Calculated properties

With r²SCAN, we obtain for La6CoPd3 (P21/c) a maximum ρλ over the transport axes of 38.4 ×10⁻¹⁶ Ω m². With r2SCAN+rVV10, we obtain for NbSeCl (R3m) an energy offset between the first and second valence bands of 1.64 eV. With r2SCAN+DMFT at 600 K, we obtain for TlRhO3 (Fd-3m) (double counting: following, bands: r2scan, kelvin: 600) a minimum of the magnetic-ion character at the VBM and at the CBM (DMFT, 0 if gapless or if the gap is set by a wide band) of 0.00 %. With DD-RSH-CAM, we obtain for the O vacancy (V_O) in HfSnSi2O7 (C2) (4c site (0.14, 0.19, 0.26)) a (2+/0) thermodynamic transition level above the valence band edge of 2.67 eV, a (2+/0) thermodynamic transition level below the conduction band edge of 2.52 eV, a (0/-) thermodynamic transition level above the valence band edge of 2.99 eV, a (0/-) thermodynamic transition level below the conduction band edge of 2.20 eV, a (-/2-) thermodynamic transition level above the valence band edge of 4.56 eV and a (-/2-) thermodynamic transition level below the conduction band edge of 0.63 eV. With r2SCAN+rVV10, we obtain for C5H3N3O5 (Pna21) a shortest H–N distance of 1.03 Å, a shortest C–H distance of 1.08 Å, a shortest O–N distance of 1.22 Å, a shortest C–O distance of 1.23 Å and a shortest C–C distance of 1.37 Å. Calculations on La2Pd21Si6 (Fm-3m) with r²SCAN yield a lanthanum 5d occupation number per atom of 2.0, a La 5d-band center vs. EF (occupied states) of -3.03 eV, a lanthanum 4f occupation number per atom of 0.2, a La 4f-band center vs. EF (occupied states) of -2.60 eV, a palladium 4d occupation number per atom of 9.3 and a Pd 4d-band center vs. EF (occupied states) of -3.11 eV. Calculations on SrLa2Te4 (I-42d) (temperature: 300, mass of: Sr, mass: 207.2) with Boltzmann equation in PET-MAD, on a structure that the potential relaxed and DFT didn't, with Sr's mass set to 207.2 yield a relative coherence contribution to the lattice thermal conductivity at room temperature (BTE, machine-learned potential, mass of one element modified) of 19.03 %, a proportion of heat-carrying phonon scattering due to 4-phonon interactions at room temperature (Peierls-Boltzmann equation, machine-learning force field, one element assigned a different mass) of 9.1 %, a phonon mean free path at 50% cumulative lattice thermal conductivity at room temperature (BTE, machine-learning potential, one element's mass changed) of 10.8 nm, an a-axis lattice thermal conductivity at room temperature (BTE, machine-learned potential, atomic mass of one element modified) of 0.82 W/mK, a lattice thermal conductivity along the b axis at room temperature from the Boltzmann transport equation using a machine-learning potential with the atomic mass of one element changed of 0.82 W/mK and a c-axis κL at room temperature (MLIP, phonon BTE, one element's mass modified) of 0.93 W/mK. Calculations on KCo2ScCl8 (C2/m) with r2SCAN+U+rVV10 shifted to the HSE06 gap yield a threshold energy for direct absorption of 1 per micrometer of 4.30 eV, a calculated absorption threshold measured from the band-gap energy of 0.17 eV, a threshold energy for direct absorption of 10 per micrometer of 4.74 eV, a direct optical absorption coefficient α at λ = 589 nm of 0.00 per μm and an ideal solar cell efficiency for a 0.5 μm thick absorber with direct absorption only of 0.0 %. With r²SCAN, we obtain for ordered Sn0.5Ge1.5C3 (I-4m2) a cell volume per atom of 11.5 Å^3/atom. With r2SCAN+rVV10, we obtain for Ge31TcTe8Se24 (R3m) a net spin moment of 0.02 μ_B/atom. Calculations on B2 TmMg (Pm-3m) with r²SCAN yield a cell volume per atom of 26.3 Å^3/atom. In the lab, TmMg (Pm-3m) shows a volume of 26.35 Å³/atom (diffraction). With r²SCAN, we obtain for Sc2MgHfAs4 (P2/m) a magnitude of e²qQ/h at the Hf site of 362 MHz and a highest nuclear quadrupole resonance frequency of hafnium of 75.5 MHz.